r2SCAN+rVV10 gives K3(PF6)2I in R-3c a cell volume per atom of 16.4 A^3/atom.

PBEsol gives C15 LaRh2 a density of 10.52 g/cc, a mean distance to the closest neighbouring atom of 2.834 angstrom, a lattice constant a of 7.579 angstrom and a ⟨dNN⟩ (Rh site, 6-fold coordination) of 2.679 angstrom. Experiment gives it a = 7.628 Å (diffraction).

an optimally tuned hybrid (PBE-based, with a spin-orbit correction) gives ZnGa2GeN4 in P-42m a theoretical band gap indirectness (E_dir − Eg) from the optimally tuned hybrid of 0.00 eV.

r2SCAN+rVV10 predicts that UO2Cl in P21/m has a cell volume per atom of 16.4 A^3/atom.